Calculated properties

the RPA on the volume (on r2SCAN's orbitals) gives gamma-nickel a RPA equilibrium volume of 10.93 Å3/atom. Measurements on it find a volume of 10.94 Å³/atom (293 K, diffraction).